Calculated properties

We ran r²SCAN on orthorhombic Ti3RhN [Cmcm] and found that its Rh-site Vzz is -5.85 ×10²¹ V/m², its Rh-site field-gradient asymmetry parameter is 0.57, its N-site Vzz is 0.34 ×10²¹ V/m², its N-site field-gradient asymmetry parameter is 0.84, its magnitude of the N quadrupole coupling constant is 0.168 MHz and its N NQR frequency ν_NQR (highest line) is 0.162 MHz. When BaTi2O5 [Pnma] (-0.75% biaxial strain in the (100) plane) is calculated with r²SCAN, the lattice parameter a is 10.39 angstrom, the b is 3.895 angstrom, the c is 10.85 angstrom, the density is 4.738 g/cm³, the ⟨dNN⟩ is 1.946 angstrom and the shortest O nearest-neighbour distance is 1.748 angstrom. Measurements on BaTi2O5 (Pnma) find a = 10.238, b = 3.927, c = 10.928 Å (diffraction, on the paper's own axes). Measurements on unstrained BaTi2O5 (monoclinic, C2) find a density of 5.2 g/cm³ (single crystal). We ran r²SCAN on the 121Sb Mössbauer spectrum of trigonal Ca3Ni2Cu2Sb4 [P-3m1] and found that its average Mössbauer isomer shift (IS) referenced to InSb is 1.66 mm/s. We ran PBEsol on tetragonal Sc2V5Co6Sb7(001) [I-4m2] and found that its surface energy is 0.73 J m⁻². We ran r2SCAN+rVV10 on hexagonal ZnTe [P63mc] and found that its rate of change of the band gap with pressure is 97.1 meV/GPa, its theoretical band gap volume deformation potential is -5.08 eV, its theoretical slope of the minimum direct gap vs. ln(V/V0) is -5.08 eV and its bulk modulus −V(∂P/∂V) is 52.3 GPa. In experiments on ZnTe (F-43m), the bulk modulus is 51 GPa. In experiments on ZnTe (zincblende, F-43m), the pressure slope of the gap is 83 meV/GPa (direct gap). When CdZnTe2 (100) [zincblende (110)] with a tetragonal GeO2 (110) overlayer is calculated with r2SCAN+rVV10, the W_sep is 0.85 J m⁻², the minimum interfacial distance is 2.24 angstrom and the interface dipole is 1.12 eV. When tetragonal Mg2HgCdS4 [I-42m] is calculated with r²SCAN, the powder d_eff is 10.0 pm/V, the maximum SHG coefficient d for parallel pump and harmonic polarizations is 13.7 pm/V and the Miller's delta is 0.155 pm/V. We ran r²SCAN on BaRh2As2 [C2/c] and found that its interband part of Im ε(ω) at a photon energy of 0.5 eV is 34, its interband part of Im ε(ω) at a photon energy of 0.75 eV is 30, its interband part of Im ε(ω) at a photon energy of 1 eV is 29, its interband part of Im ε(ω) at a photon energy of 1.25 eV is 27, its interband part of Im ε(ω) at a photon energy of 1.5 eV is 19 and its interband part of Im ε(ω) at a photon energy of 2 eV is 13. When monoclinic Pb8O5(PO4)2 [C2/m] is calculated with r2SCAN+rVV10, the formation energy from the elements is -1.75 eV/atom. When orthorhombic Hf2RuIr [Cmcm] is calculated with r²SCAN, the formation energy from the elements is -0.91 eV/atom. When cubic Pd4In3Sn [Im-3m] is calculated with r²SCAN, the CIELAB lightness L* is 83, the CIELAB a* is -2, the yellowness (b*) is 16 and the C*ab is 16. We ran r²SCAN on rhombohedral Fe6IrGe [R-3m] and found that its (ρλ)_max (worst transport axis) is 13.4 ×10⁻¹⁶ Ω m² and its degree of transport spin polarisation is 76 %. We ran r2SCAN+rVV10 on Mo (100) with an AuSn (10-11) overlayer and found that its W_sep is 3.82 J m⁻², its minimum interfacial distance is 2.79 angstrom and its ΔΦ (film relative to the substrate) is 0.509 eV. We ran r²SCAN on tetragonal TlPbYF6 [P42nm] and found that its number of electrons in occupied 6s states per Tl atom is 1.9, its thallium 6s band centre (filled states only, valence band top at zero) is -1.88 eV, its number of electrons in occupied 6p states per Tl atom is 0.4, its thallium 6p band centre (filled states only, valence band top at zero) is -3.02 eV, its number of electrons in occupied 6s states per Pb atom is 1.9 and its lead 6s band centre (filled states only, valence band top at zero) is -4.69 eV. We ran r²SCAN on orthorhombic Ti4Mo3Zn [Pmmm] and found that its modulus of rigidity (G) is 43.9 GPa, its modulus of elasticity is 121 GPa, its Poisson coefficient is 0.37, its density is 7.23 g/cm³, its bulk modulus −V(∂P/∂V) is 160 GPa and its universal anisotropy index A^U is 0.57. When tetragonal Cs2CaBr2I2 [I4/mmm] is calculated with r²SCAN, the mean high-frequency relative permittivity is 2.878, the static refractive index n(0) averaged over directions is 1.696 and the birefringence Δn (ne − no) is 0.015.